half-Heusler MgLiSb [F-43m], element: Sb by PBEsol, harmonic => top-to-bottom frequency ratio of the lowest-lying gap in the PBEsol phonon spectrum (1 when there is no gap) 1.54, PBEsol zero-point energy 35.9 meV/atom, harmonic lattice entropy at 298 K from PBEsol phonons 93.9 J/(mol K), Sb-projected mean phonon frequency from PBEsol 101 cm-1, antimony mean force constant ⟨F⟩ calculated with PBEsol 93 N/m, 1D u<sub>rms</sub> (Sb, 0 K, PBEsol) 0.041 Å
Hf-Pd-Au compound HfPdAu<sub>2</sub> [Pmmn], element: Au by a learned potential, harmonic, on a structure that the potential relaxed and DFT didn't => upper-to-lower edge frequency ratio of the lowest phonon band gap (machine-learning potential, 1 if no gap) 1, zero-point energy from a machine-learned potential 21.7 meV/atom, vibrational entropy at 298 K from a machine-learning potential 163.6 J/(mol K), centroid of the Au partial VDOS from a machine-learned force field (MLFF) 107 cm-1, one-dimensional root-mean-square displacement of gold at 298 K (MLIP) 0.071 Å
WLiSbO<sub>6</sub> [P-42<sub>1</sub>m] by a learned potential, harmonic, on a structure that the potential relaxed and DFT didn't => upper-to-lower edge frequency ratio of the lowest phonon band gap (machine-learning potential, 1 if no gap) 1.03, zero-point energy from a machine-learned potential 77.1 meV/atom, vibrational entropy at 298 K from a machine-learning potential 154.8 J/(mol K)
L12 Au<sub>3</sub>Pd by PBEsol => mean coefficient of linear thermal expansion at room temperature 12.68 ppm/°C, mode-averaged Grüneisen parameter at room temperature 2.780, isobaric heat capacity at room temperature 101.36 J/(mol K), third-law entropy at 298.15 K 173.16 J/(mol K)
rocksalt NaBr [Fm-3m], P = 4 GPa by PBEsol => mean coefficient of linear thermal expansion at room temperature 21.16 ppm/°C, mode-averaged Grüneisen parameter at room temperature 1.443, isobaric heat capacity at room temperature 49.08 J/(mol K), third-law entropy at 298.15 K 75.96 J/(mol K) [experimental value: NaBr (Fm-3m) at ambient pressure: heat capacity = 52.3 J/(mol K) (298.15 K), standard entropy = 86.82 J/(mol K) (single crystal, 298.15 K, low-temperature calorimetry); NaBr (NaCl type, Fm-3m) at ambient pressure: linear thermal expansion coefficient = 43 10⁻⁶/K; NaBr (rock salt, Fm-3m) at ambient pressure: Grüneisen parameter = 1.733 (295 K)]
rock-salt RbF [Fm-3m] by PBE => mean coefficient of linear thermal expansion at room temperature 38.30 ppm/°C, mode-averaged Grüneisen parameter at room temperature 1.700, isobaric heat capacity at room temperature 51.14 J/(mol K), third-law entropy at 298.15 K 83.28 J/(mol K) [experimental value: linear thermal expansion coefficient = 27.5 10⁻⁶/K (295 K), Grüneisen parameter = 1.411 (rock salt, single crystal, 295 K, ultrasonic pulse), heat capacity = 12.2 cal/(mol K), standard entropy = 18 cal/(mol K) (298 K)]
zirconium tantalum hydride ZrTa<sub>2</sub>H<sub>3</sub> [R-3m], element: H by a learned potential, harmonic, at constant volume, on a structure that the potential relaxed and DFT didn't => MLIP harmonic C<sub>V</sub>(298 K) 77.4 J/(mol K)
MoTeO<sub>6</sub> [R-3] by a learned potential, harmonic, on a structure that the potential relaxed and DFT didn't => upper-to-lower edge frequency ratio of the lowest phonon band gap (machine-learning potential, 1 if no gap) 1.04, zero-point energy from a machine-learned potential 75.9 meV/atom, vibrational entropy at 298 K from a machine-learning potential 134.4 J/(mol K)
niobium phosphide NbP<sub>2</sub> [C2/m] by PBEsol, quasi-harmonic to first order, at constant pressure, with the electrons' part, if any => isobaric heat capacity C<sub>p</sub> at room temperature (PBEsol) 64.5 J/(mol K)
zirconium beryllium boride ZrBeB [P-6m2] by PBEsol, harmonic => top-to-bottom frequency ratio of the lowest-lying gap in the PBEsol phonon spectrum (1 when there is no gap) 1.27, PBEsol zero-point energy 77.2 meV/atom, harmonic lattice entropy at 298 K from PBEsol phonons 45.3 J/(mol K), constant-volume heat capacity at 298 K (PBEsol, harmonic approximation) 53.1 J/(mol K)
CdTl2Te4 [I-4] by PBEsol => min. optical phonon freq. at Γ (imag. as negative) 36.63 cm-1, mean coefficient of linear thermal expansion at room temperature 8.839 ppm/°C, mode-averaged Grüneisen parameter at room temperature 0.595, isobaric heat capacity at room temperature 172.27 J/(mol K), third-law entropy at 298.15 K 358.40 J/(mol K)
Ba-Sr-Zn-Pb compound BaSrZnPb [F-43m], element: Sr by a learned potential, harmonic, on a structure that the potential relaxed and DFT didn't => upper-to-lower edge frequency ratio of the lowest phonon band gap (machine-learning potential, 1 if no gap) 1, zero-point energy from a machine-learned potential 13.9 meV/atom, vibrational entropy at 298 K from a machine-learning potential 208.8 J/(mol K), centroid of the Sr partial VDOS from a machine-learned force field (MLFF) 90 cm-1, one-dimensional root-mean-square displacement of strontium at 298 K (MLIP) 0.123 Å
cesium sodium palladium antimonide CsNaPdSb<sub>2</sub> [Cmcm] by harmonic phonons (PBEsol, with r2SCAN's Born charges) => PBEsol highest phonon frequency ω<sub>max</sub> 237 cm-1, largest imaginary phonon frequency from PBEsol (shown as negative, 0 if none) 0 cm-1, PBEsol frequency of the lowest zone-center optical mode (imaginary shown as negative) 36 cm-1, constant-volume heat capacity at 298 K (PBEsol, harmonic approximation) 121.5 J/(mol K), Cs-projected mean phonon frequency from PBEsol 58 cm-1, 1D u<sub>rms</sub> (Cs, 298 K, PBEsol) 0.151 Å
Li8OF3 [R-3m] by PET-MAD, harmonic (on a structure that the potential relaxed and DFT didn't) => upper-to-lower edge frequency ratio of the lowest phonon band gap (machine-learning potential, 1 if no gap) 1.02, zero-point energy from a machine-learned potential 60.8 meV/atom, vibrational entropy at 298 K from a machine-learning potential 220 J/(mol K), MLIP harmonic C<sub>V</sub>(298 K) 241 J/(mol K)
palladium phosphide PdP<sub>3</sub> [Im-3] by PBEsol, quasi-harmonic to first order, at constant pressure, with the electrons' part, if any => isobaric heat capacity C<sub>p</sub> at room temperature (PBEsol) 88.0 J/(mol K)
PtCaH2 [P4/mmm] by PET-OMAD, harmonic (on a structure that the potential relaxed and DFT didn't) => upper-to-lower edge frequency ratio of the lowest phonon band gap (machine-learning potential, 1 if no gap) 1.07, zero-point energy from a machine-learned potential 92.7 meV/atom, vibrational entropy at 298 K from a machine-learning potential 84.0 J/(mol K), MLIP harmonic C<sub>V</sub>(298 K) 62.4 J/(mol K)
antiperovskite Tb3InN by PBEsol, quasi-harmonic to first order, at constant pressure, with the electrons' part, if any => isobaric heat capacity C<sub>p</sub> at room temperature (PBEsol) 118.5 J/(mol K)
BaNaSi<sub>2</sub>O<sub>6</sub> [Fm-3m] by a learned potential, quasi-harmonic to first order, at constant pressure, on a structure that the potential relaxed and DFT didn't => constant-pressure heat capacity at room temperature from a machine-learning potential 201 J/(mol K)
CuSb<sub>5</sub>S<sub>8</sub> [P-1] by a learned potential, harmonic, on a structure that the potential relaxed and DFT didn't => upper-to-lower edge frequency ratio of the lowest phonon band gap (machine-learning potential, 1 if no gap) 1, zero-point energy from a machine-learned potential 32.3 meV/atom, vibrational entropy at 298 K from a machine-learning potential 497 J/(mol K)
rocksalt HfC by PBEsol => mean coefficient of linear thermal expansion at room temperature 5.264 ppm/°C, mode-averaged Grüneisen parameter at room temperature 1.575, isobaric heat capacity at room temperature 37.92 J/(mol K), third-law entropy at 298.15 K 39.16 J/(mol K) [experimental value: linear thermal expansion coefficient = 6.3 10⁻⁶/K (ceramic, mean up to the given temperature), heat capacity = 34.4 J/(mol K) (298.15 K), standard entropy = 39.5 J/(mol K) (cubic, 298 K)]
AuCu3-type YIn3 [Pm-3m] by PBEsol => min. optical phonon freq. at Γ (imag. as negative) 95.67 cm-1, mean coefficient of linear thermal expansion at room temperature 17.44 ppm/°C, mode-averaged Grüneisen parameter at room temperature 1.906, isobaric heat capacity at room temperature 101.68 J/(mol K), third-law entropy at 298.15 K 176.84 J/(mol K) [experimental value: linear thermal expansion coefficient = 18.2 10⁻⁶/K (293 K, X-ray diffraction)]
Ho-Ru-Cu compound Ho<sub>5</sub>Ru<sub>2</sub>Cu<sub>3</sub> [R-3m] by PBEsol, quasi-harmonic to first order, at constant pressure, with the electrons' part, if any => isobaric heat capacity C<sub>p</sub> at room temperature (PBEsol) 251 J/(mol K)
Co-Ni-Zn compound Co<sub>3</sub>Ni<sub>2</sub>Zn [P4/mmm] by PET-OMat, harmonic, at constant volume, on a structure that the potential relaxed and DFT didn't => MLIP harmonic C<sub>V</sub>(298 K) 139.8 J/(mol K)
TiRh3 [Pm-3m] by PBEsol => mean coefficient of linear thermal expansion at room temperature 8.178 ppm/°C, mode-averaged Grüneisen parameter at room temperature 2.202, isobaric heat capacity at room temperature 97.48 J/(mol K), third-law entropy at 298.15 K 122.44 J/(mol K)
silver telluride AgTe<sub>2</sub> [Pa-3] by a learned potential, harmonic, at constant volume, on a structure that the potential relaxed and DFT didn't => MLIP harmonic C<sub>V</sub>(298 K) 73.5 J/(mol K)
NbBS [P-3m1] by r2SCAN+rVV10, harmonic => upper edge divided by lower edge of the lowest-frequency gap in the r2SCAN phonon spectrum (set to 1 without a gap) 1.23, zero-point energy (r2SCAN) 69.7 meV/atom, vibrational contribution to the entropy at 298 K using the r²SCAN functional 51.0 J/(mol K)
sodium zirconium nitride NaZr<sub>3</sub>N<sub>4</sub> [Pm-3m] by a learned potential, quasi-harmonic to first order, at constant pressure, on a structure that the potential relaxed and DFT didn't => constant-pressure heat capacity at room temperature from a machine-learning potential 156.8 J/(mol K)
hafnium zirconium iridium hydride Hf<sub>2</sub>Zr<sub>3</sub>Ir<sub>3</sub>H [P6<sub>3</sub>/mcm] by a learned potential, quasi-harmonic to first order, at constant pressure, on a structure that the potential relaxed and DFT didn't => constant-pressure heat capacity at room temperature from a machine-learning potential 208.8 J/(mol K)
niobium vanadium nitride NbVN<sub>2</sub> [P-6m2] by PET-OMAD-S (machine-learned potential) => third-law entropy at 298.15 K 54.24 J/(mol K)
wurtzite BeO, P = 6 GPa by PET-OMAD-S (machine-learned potential) => min. optical phonon freq. at Γ (imag. as negative) 301.6 cm-1, mean coefficient of linear thermal expansion at room temperature 4.113 ppm/°C, linear thermal expansivity normal to the c-axis at room temperature 5.186 ppm/°C, c-axis coefficient of thermal expansion (CTE) at room temperature 1.965 ppm/°C, mode-averaged Grüneisen parameter at room temperature 0.921, isobaric heat capacity at room temperature 25.56 J/(mol K) [experimental value: BeO (P63mc) at ambient pressure: linear thermal expansion coefficient = 7.5 10⁻⁶/K (substrate ceramic), linear thermal expansion coefficient = 7.8 10⁻⁶/K (along c, 301 to 1022 K); BeO (bromellite, P63mc) at ambient pressure: Grüneisen parameter = 1.27 (298 K); BeO (hexagonal, P63mc) at ambient pressure: linear thermal expansion coefficient = 8.5 10⁻⁶/K (single crystal, in the basal plane, 293 to 1073 K); BeO (α, P63mc) at ambient pressure: heat capacity = 6.11 cal/(mol K) (298 K)]
cubic BiK<sub>3</sub> [Fm-3m], temperature: 300 by self-consistent phonons (a learned potential corrected by PBEsol, on DFT's structure as the potential relaxed it when warm) => lattice vibrational contribution to the free energy at room temperature within SCPH on a PBEsol-corrected potential -88.3 meV/atom, lattice vibrational contribution to the entropy at room temperature within SCPH on a PBEsol-corrected potential 212.8 J/(mol K), temperature above which SCPH gives no imaginary phonon modes (PBEsol-corrected potential) 90 K [experimental value: BiK3 (P63/mmc): standard entropy = 198 J/(mol K) (298 K)]
mercury vanadium oxide HgV<sub>2</sub>O<sub>6</sub> [C2/m] by r2SCAN+D4, harmonic, at constant volume => C<sub>v</sub> (r2SCAN, harmonic, T = 298 K) 165.6 J/(mol K)